First-principles data

crystal & space group & measured & functional & result \\
\hline
Sr2YMg9 intermetallic & No. 166 & - & r2SCAN & shear modulus 18.2 GPa; Young's modulus 46.2 GPa; Poisson ratio 0.27; density 2.39 g/cm³; hydrostatic bulk modulus 33.6 GPa; universal anisotropy index 0.21 \\
Cs4HfSe4 (cesium hafnium selenide) & No. 121 & - & r²SCAN+rVV10 & shear modulus 5.0 GPa; Young's modulus 13.8 GPa; Poisson ratio 0.37; density 4.54 g/cm³; hydrostatic bulk modulus 17.5 GPa; universal anisotropy index 4.7 \\
Cu2ZnSiSe4 & I-4 & Cu2ZnSiSe4 (Pmn21): density = 5.25 g/cm³ & r2SCAN & shear modulus 31.8 GPa; Young's modulus 83.0 GPa; Poisson ratio 0.31; density 5.27 g/cm³; hydrostatic bulk modulus 71.3 GPa; universal anisotropy index 0.73 \\
Mg2Zn3Si (magnesium zinc silicide) & No. 166 & - & r2SCAN & shear modulus 22.3 GPa; Young's modulus 60.8 GPa; Poisson ratio 0.36; density 4.63 g/cm³; hydrostatic bulk modulus 72.1 GPa; universal anisotropy index 0.55 \\
Pd2CuZn intermetallic & No. 123 & - & r2SCAN & shear modulus 61.2 GPa; Young's modulus 164 GPa; Poisson ratio 0.34; density 10.5 g/cm³; hydrostatic bulk modulus 169 GPa; universal anisotropy index 1.6 \\
CaGa2SnO6 (calcium gallium tin oxide) & No. 148 & - & r2SCAN & shear modulus 62.4 GPa; Young's modulus 160 GPa; Poisson ratio 0.28; density 5.06 g/cm³; hydrostatic bulk modulus 111 GPa; universal anisotropy index 1.5 \\
ThAu2Al2 & P4/nmm & - & r2SCAN & shear modulus 55 GPa; Young's modulus 144 GPa \\
BaSc2Sb2 (barium scandium antimonide) & No. 139 & - & r²SCAN+rVV10 & shear modulus 20.7 GPa; Young's modulus 53.1 GPa; Poisson ratio 0.28; density 5.05 g/cm³; hydrostatic bulk modulus 40.2 GPa; universal anisotropy index 0.09 \\
LaAuGa6 intermetallic & No. 123 & - & r2SCAN & shear modulus 38.2 GPa; Young's modulus 99.4 GPa; Poisson ratio 0.30; density 7.95 g/cm³; hydrostatic bulk modulus 83.0 GPa; universal anisotropy index 0.50 \\
MnAgZn4 intermetallic & No. 123 & - & r2SCAN & shear modulus 38.1 GPa; Young's modulus 101 GPa; Poisson ratio 0.33; density 8.03 g/cm³; hydrostatic bulk modulus 99.9 GPa; universal anisotropy index 2.5 \\
MgSn2F6 (magnesium tin fluoride) & No. 14 & - & r2SCAN & shear modulus 7.8 GPa; Young's modulus 18.6 GPa; Poisson ratio 0.19; density 3.73 g/cm³; hydrostatic bulk modulus 8.9 GPa; universal anisotropy index 1.9 \\
TlSr2CaCu2O7 & P4/mmm & - & r2SCAN & shear modulus 65.9 GPa; Young's modulus 169 GPa; Poisson ratio 0.28; density 6.46 g/cm³; hydrostatic bulk modulus 127 GPa; universal anisotropy index 0.12 \\
t-HfO2 & - & HfO2 (P21/c): shear modulus = 109.2 GPa (powder, sonic resonance at room temperature); HfO2 (phase not stated): Young's modulus = 220 GPa & r2SCAN & shear modulus 64 GPa; Young's modulus 173 GPa \\
Ti5Al2C3 & R-3m & - & r2SCAN & shear modulus 132 GPa; Young's modulus 309 GPa \\
HfTaC2 & Fd-3m & HfTaC2 (alloy, Fm-3m): Young's modulus = 559.3 GPa & r2SCAN & shear modulus 221 GPa; Young's modulus 530 GPa \\
C20H24CuN2O4 & P-1 & - & r²SCAN+rVV10 & shear modulus 8.1 GPa; Young's modulus 21.1 GPa; Poisson ratio 0.30; density 1.63 g/cm³; hydrostatic bulk modulus 15.5 GPa; universal anisotropy index 6.8 \\